According to HSE06+D3, double perovskite Cs2NaScCl6 (space group Fm-3m) has an atomic volume of 28 Å³/atom. At the PBEsol level, cassiterite (stannic oxide) (at 12 GPa) shows an atomic volume of 12 Å³/atom. In the lab, SnO2 (P42/mnm) at ambient pressure shows a volume of 11.91 Å³/atom (diffraction). At the r2SCAN level, BaSiB2O6 (space group P2_1/c) shows an atomic volume of 12 Å³/atom. At the r2SCAN level, Th3Rh (space group Cmcm) shows an atomic volume of 28 Å³/atom.